[r²SCAN+rVV10] W₃MoSe₈ [P6̄m2, hexagonal]: volume = 20.7 Å³ per atom
[SCAN] alpha-Ti [P63/mmc]: longitudinal sound velocity = 6.41 km/s, transverse sound velocity v_t = 3.41 km/s, Θ_D = 439 K; vs measured: longitudinal speed of sound = 6.07 km/s (polycrystal, 295 K), transverse speed of sound = 3.12 km/s (at room temperature), Debye temperature = 420 K (compiled low-temperature limit)
[r²SCAN] Sr₂ZrBiO₆ [P2₁/c, monoclinic], under uniaxial strain of -0.75% in the [010] direction: unit-cell edge length a = 5.898 angstrom, cell parameter along the b axis = 5.955 angstrom, unit cell dimension c = 10.24 angstrom, volumetric mass density = 6.447 g cm⁻³, mean nearest-neighbor separation = 2.194 angstrom, minimum distance from Sr to its nearest neighbors = 2.510 angstrom
[PET-OMat-S (machine-learned potential)] LuAgS2 [I41md]: volume = 21.3 Å³ per atom
[WC] NiAs-type ScTe, vanadium at the Sc position, 1 out of 24: electronic density of states near the Fermi level (within about 0.4 eV) = 0.807 states/eV per atom, spin polarization near E_F = 3.70 %, net magnetic moment of the simulation cell (spin only) = 2.936 μ_B, maximum site-projected spin moment = 2.904 μ_B
[r²SCAN] Th₂Ru₂Tl [Cmmm, orthorhombic]: principal component of the electric field gradient at the thorium site = -16.7 ×10²¹ V/m², (V_xx − V_yy)/V_zz at the Th site = 0.49, absolute value of the nuclear quadrupole coupling constant of thorium = 1253 MHz, maximum thorium nuclear quadrupole resonance (NQR) frequency = 360 MHz, principal component of the electric field gradient at the ruthenium site = -13.1 ×10²¹ V/m², (V_xx − V_yy)/V_zz at the Ru site = 0.24
[PET-MAD-S 1.6 (machine-learned potential)] Cu₂Au₃Ge [Cmmm, orthorhombic] (remark: doubtful: it relaxed to a cell whose proportions differ from the given one's by over 8%; without LO-TO splitting): highest-frequency Γ mode without LO–TO splitting = 161 cm-1
[HSE06+BSE] BSe [P3̄m1, trigonal]: binding energy of the first direct exciton = 0.261 eV, energy of the first bright exciton = 3.637 eV, threshold energy for strong absorption (10 per micrometer) = 3.502 eV, reflectance R at λ = 589 nm = 23.66 %, n at 589 nm = 2.894
[r²SCAN] ScPdCuGe₂ [I4̄m2, tetragonal]: volumetric mass density = 7.288 g cm⁻³, mean nearest-neighbor separation = 2.533 angstrom, unit-cell edge length a = 3.936 angstrom, unit cell dimension c = 10.60 angstrom, mean distance between the scandium site and the 16 closest atoms = 3.162 angstrom
[r²SCAN with HSE06 band edges] CaB₁₂H₁₂ [C2/c, monoclinic], v_Ca (remark: further charges may be stable): E(0/2−) - E_VBM = 2.73 eV, E_CBM - E(0/2−) = 3.65 eV
[r²SCAN] HfZr₂Ni₃PdAs₄ [Pm, monoclinic]: N(E_F) = 0.16 per eV per atom
[HSE06] Ba₆ZrTe₃Se₅ [Fmm2, orthorhombic]: m_e* = 0.64 mₑ